First-principles data

[HISS] Mg6Ir2Rh, (0001) film, about 8 Å thick (on the ordered crystal's own axes), with Hg for the outermost Mg: computed band-gap energy = 0.00 eV
[PBEsol] SrCa2Pt9 in R-3m, at the lattice parameters of SrCa2Ni9: computed band-gap energy = 0.00 eV
[HSE06] CdZn5S5Se in P3m1: computed band-gap energy = 2.41 eV
[HSE06] CuAl2O4 in I41/amd: computed band-gap energy = 3.04 eV
[HSE06] Am2O2Se in P-3m1: computed band-gap energy = 1.10 eV
[r2SCAN] zircon-type LuVO4, +0.8% isotropic strain within the (001) plane: computed band-gap energy = 3.33 eV; vs experiment: unstrained LuVO4 (I41/amd): band gap 3.8 eV (single crystal)
[r2SCAN+U] YbUSi2O7 in C2: computed band-gap energy = 0.00 eV
[HSE06] RbPbPS4 in P212121: computed band-gap energy = 3.27 eV
[LDA] ReNiSn in F-43m, at the lattice parameters of MnNiSn: computed band-gap energy = 0.00 eV
[HSE06] Ca4Bi4O8IBr3 in Cm, -0.5% isotropic strain within the (010) plane: computed band-gap energy = 4.14 eV
[HSE06] In2GeTe in I-42d: computed band-gap energy = 0.50 eV
[PBE0] Ba4B11O20F in Cmc21, single point on the r2SCAN geometry: computed band-gap energy = 7.45 eV
[HSE06] Na2ZnPt2O6 in C2/m: computed band-gap energy = 3.66 eV
[HISS] MnAl6Pb2 in P-62m: computed band-gap energy = 0.00 eV
[LDA] NbV2Al3 in C2/m: computed band-gap energy = 0.00 eV
[HSE06] AgAlS2 in Pna21: computed band-gap energy = 3.34 eV; vs experiment: AgAlS2 (I-42d): band gap 3.19 eV (single crystal, 300 K, thermoreflectance)
[LDA] Pt4CoCuAl6 in I4/mmm, +1% isotropic strain within the (001) plane: computed band-gap energy = 0.00 eV
[DD-r2SCANH] CaSiN2 in Pbca, single point on the r2SCAN geometry: computed band-gap energy = 5.56 eV; vs experiment: optical gap 4.16 eV (orthorhombic, powder, diffuse reflection spectrum)
[r2SCAN] ScIn2AlN4 in R-3m, +3.6% isotropic strain within the (0001) plane: computed band-gap energy = 1.78 eV
[HSE06] Rb2Cd2Si2O7 in P-31m: computed band-gap energy = 4.25 eV
[r2SCAN] NaYW2O8 in I-4: computed band-gap energy = 4.33 eV
[r2SCAN] Cu2Al2O5 in P-1: computed band-gap energy = 0.52 eV
[PBEsol] Ca3HfCrO7 in I4mm: computed band-gap energy = 0.00 eV
[r2SCAN50] MgCdS2 in I-42d: computed band-gap energy = 5.74 eV